We ran rSCAN on rhombohedral InGa3P4 (#160) and found that its computed lowest direct bandgap is 1.416 eV.
We ran BLYP on monoclinic CdPb3Sn2S6 (#6) (external pressure of 3 GPa) and found that its computed lowest direct bandgap is 0.367 eV.
We ran DFT-HSE06 on monoclinic Na2PtO3 (#12) and found that its computed lowest direct bandgap is 3.282 eV.
When alpha-tetrafluoromethane (#15) (external pressure of 0.5 GPa) is calculated with rev-vdW-DF2, the computed lowest direct bandgap is 9.415 eV.
When cubic K2NbBiO6 (#225) is calculated with GW (G0W0 from r2SCAN), the computed lowest direct bandgap is 1.982 eV.
When orthorhombic InAl3P2As2 (#38) (+3.6% [100] uniaxial strain) is calculated with DFT-r2SCAN, the computed lowest direct bandgap is 1.667 eV.
We ran DFT-HSE06 on trigonal La3YLu2O9 (#156) (+1% [0001] uniaxial strain) and found that its computed lowest direct bandgap is 5.556 eV, its strain-induced change in total energy is 0.450 meV/atom and its uniaxial stress (tension positive) is 1.096 GPa.
We ran DFT (LDA) on tetragonal Hf4Pt4AlInSb2 (#82) and found that its computed lowest direct bandgap is 0.915 eV.
When tetragonal GaAl4N5 (#87) (uniaxial ε_[100] = -4.5%, ε⊥ = 0) is calculated with DFT-HSE06, the computed lowest direct bandgap is 5.707 eV, the mh* (harmonic average over directions) is 0.584 m₀, the strain-induced change in total energy is 31.66 meV/atom and the uniaxial stress (tension positive) is -28.61 GPa.
We ran DFT-HSE06 on the orthorhombic BaHOBr(010) surface (#62) (slab thickness = 8.6 Å) and found that its computed lowest direct bandgap is 5.404 eV.
We ran DFT-HSE06 on orthorhombic Ca2Ga2O5 (#46) (+2.4% [010] uniaxial strain) and found that its computed lowest direct bandgap is 3.792 eV and its median energy of optical excitations is 10.80 eV.
We ran DFT-HSE06 on cubic CrAl (#227) ((110) plane strained biaxially by -1.5%) and found that its computed lowest direct bandgap is 1.776 eV and its highest spin magnetic moment among all atomic sites is 2.981 Bohr magnetons.
We ran DFT-HSE06 on FrRb3I4 (Cmmm) and found that its computed lowest direct bandgap is 4.689 eV.
We ran GW (G0W0 from r2SCAN) on triclinic C8H7BrO2Ru (#2) (external pressure of 6 GPa) and found that its computed lowest direct bandgap is 4.468 eV.
When rhombohedral GaAl2B2P5 (#160) (cell parameters taken from GaAl2B2As5) is calculated with DFT-HSE06, the computed lowest direct bandgap is 1.553 eV.
We ran evGW@r2SCAN on SiH3Br (Cmc21) (at 4 GPa) and found that its computed lowest direct bandgap is 7.750 eV.
We ran DFT-HSE06 on monoclinic Rb2BiSbO4 (#5) (uniaxial ε_[100] = +3%, ε⊥ = 0) and found that its computed lowest direct bandgap is 3.014 eV.
We ran DFT-PBEsol on monoclinic InSbF6 (#12) (-1.5% [100] uniaxial strain) and found that its computed lowest direct bandgap is 3.357 eV.
When monoclinic lanthanum orthovanadate (LaVO4) (#15) (cell parameters taken from LaNbO4) is calculated with HISS, the computed lowest direct bandgap is 5.286 eV.
In the lab, unstrained SnSe (orthorhombic layered Pmcn, Pnma) shows a smallest direct gap of 1.05 eV (300 K, polarised white-light reflection/transmission). We ran HSE06@PBE on beta-SnSe (Cmcm) (+1% uniaxial strain along [001]) and found that its computed lowest direct bandgap is 0.698 eV.
We ran GW (G0W0 from r2SCAN) on cubic copper(I) tetracyanoborate (CuBC4N4) (#215) ((001) plane strained biaxially by -1.6%) and found that its computed lowest direct bandgap is 5.267 eV.
We ran DFT-HSE06 on monoclinic Ag3POS3 (#8) (cell parameters taken from Ag3POSe3) and found that its computed lowest direct bandgap is 2.880 eV.
When Sn3As4 (P-43m) (at 3 GPa) is calculated with PBEsol+D3, the computed lowest direct bandgap is 0.622 eV.
We ran DFT-r2SCAN on tetragonal RuIn3 (#136) (uniaxial ε_[100] = -2.4%, ε⊥ = 0) and found that its computed lowest direct bandgap is 0.798 eV.